Simulation summary

1. AlIn₄P₅(100) surface (I-4m2, tetragonal), 8.2 Å slab: DFT-HSE06 average nearest-neighbor distance 2.471 Å, slab thickness d between the centres of the outermost atoms 6.837 Å, minimum interatomic distance 2.335 Å
2. alpha-Dy₂S₃: DFT-PBEsol lattice parameter a 7.184 Å, length of lattice vector b 3.839 Å, cell length c 14.961 Å [experiment: a = 7.282, b = 3.878, c = 15.14 Å (295 K, powder X-ray diffraction, on the paper's own axes)]
3. CuBS₂ (Pca2₁, orthorhombic): DFT-r2SCAN formation energy -0.4 eV per atom
4. Ni₂KSe₃ (R-3m, rhombohedral): DFT-r2SCAN theoretical minimum direct band gap 0.51 eV